Computed values

rVV10 run on trigonal HfSSe (space group P3m1, no. 156), +1% biaxial strain in the (0001) plane finished: energy relative to the unstrained structure = 2.153 meV atom⁻¹, mean biaxial stress (tension positive) = 1.401 GPa
DFT-r2SCAN run on tetragonal AlNdO3 (space group I4/mcm, no. 140) finished: atomic volume = 10.6 Å3/atom [expt.: AlNdO3 (R-3c): volume = 10.69 Å³/atom (diffraction)]
DFT-r2SCAN run on orthorhombic Au2IrTi2 (space group Cmmm, no. 65), 193Ir Mössbauer resonance finished: Ir Mössbauer shift δ (w.r.t. Ir metal) = 1.37 mm/s
DFT-r2SCAN run on (130)-oriented orthorhombic BeCsScSe3 surface (space group Cmcm, no. 63) finished: E_vac − E_VBM = 4.95 eV
DFT-r2SCAN run on AgMo6Se8 Chevrel phase finished: stiffness matrix element C11 = 53.6 GPa, stiffness matrix element C12 = 41.6 GPa, stiffness matrix element C13 = 43.6 GPa, stiffness matrix element C33 = 165 GPa, stiffness matrix element C44 = 19.8 GPa, stiffness matrix element C14 = 7.6 GPa
r2SCAN+rVV10 run on Fm-3m Cu(110) on P63/mmc YCuO2(10-10) finished: minimum interfacial distance = 1.96 angstrom, interface dipole Δ = 0.830 eV
r2SCAN+rVV10 run on triclinic C17H21N (space group P-1, no. 2) finished: stiffness matrix element C11 = 16.9 GPa, stiffness matrix element C12 = 9.3 GPa, stiffness matrix element C13 = 6.0 GPa, stiffness matrix element C22 = 18.5 GPa, stiffness matrix element C23 = 4.5 GPa, stiffness matrix element C33 = 26.0 GPa
DFT-HSE06 run on tetragonal CaCl6MgMn (space group P4_2nm, no. 102) finished: largest unsigned sphere-projected magnetic moment among manganese sites = 4.52 μ_B